DFT results

[DFT-HSE06] La3InTe2 (Immm): calculated band gap = 0.00 eV
[HISS] FrNa2AsS4 (I-42m), (100) surface, 7.2 Å film: calculated band gap = 3.92 eV
[r²SCAN+rVV10] Cu₂InBr₈ (copper indium bromide) (C2/m, #12): calculated band gap = 0.00 eV
[r²SCAN+U] YMnInO₅ (yttrium manganese indium oxide) (Pbam, #55): calculated band gap = 1.94 eV
[DFT-HSE06] Na₃Li₃MgBr₈ (sodium lithium magnesium bromide) (R3̄m, #166): calculated band gap = 5.69 eV
[DFT-r2SCAN] Zr₅Rh intermetallic (C2/m, #12): calculated band gap = 0.00 eV
[DFT-r2SCAN] Hf₂Pd₃ intermetallic (Cmcm, #63): calculated band gap = 0.00 eV
[DFT-HSE06] As2Se2S (R-3m): calculated band gap = 0.86 eV [expt.: As2Se2S (amorphous): optical gap = 1.62 eV (298 K, glass; edge at 15% transmission, 0.178 cm thick (absorption about 8 cm-1), optical transmission)]
[DFT-HSE06] double perovskite Y₂CoRuO₆: calculated band gap = 1.93 eV
[HSE06+D3] C₁₆H₂₂Br₆F₂N₂Sn (P1̄, #2): calculated band gap = 3.35 eV [expt.: optical gap = 2.58 eV]
[LAK] Y₄LuP₅ (yttrium lutetium phosphide) (I4/m, #87), +3% biaxial strain parallel to (001): calculated band gap = 0.00 eV
[DFT-HSE06] CuSc₂(P₂O₇)₂ (P2₁/c, #14): calculated band gap = 4.14 eV
[DFT-HSE06] Cu9Fe9S16 (P-42m): calculated band gap = 0.09 eV
[DFT-r2SCAN] Ca₄Ag₅Sn₃ intermetallic (Cm, #8): calculated band gap = 0.00 eV
[DFT-HSE06] Li₂ScNpF₈ (lithium scandium neptunium fluoride) (C2, #5): calculated band gap = 3.53 eV
[DFT-HSE06] SrNiHf₂N₄ (strontium nickel hafnium nitride) (Cmcm, #63): calculated band gap = 0.00 eV
[SCAN] LaLuCu2O6 (R32), at 12 GPa: calculated band gap = 0.00 eV
[SOGGA] barium hexafluororhodate(IV) (R3̄m, #166): calculated band gap = 0.00 eV
[DFT-HSE06] MgCdO₂ (magnesium cadmium oxide) (Pmmn, #59): calculated band gap = 2.35 eV
[optB86b-vdW+SOC] L12 PtPd₃ (Pm3̄m, #221): calculated band gap = 0.00 eV
[r²SCAN+U] Sr₅La₃Mn₄W₄O₂₄ (P1, #1): calculated band gap = 1.23 eV
[DFT-r2SCAN] Mg₁₄CuBi intermetallic (P6̄m2, #187): calculated band gap = 0.00 eV
[DD-RSH-CAM with spin-orbit coupling] Cs₂UO₂(NO₃)₄ (P2₁/c, #14): calculated band gap = 7.70 eV
[DFT-HSE06] Eu₂Pd₃Si (europium palladium silicide) (R3̄m, #166): calculated band gap = 0.00 eV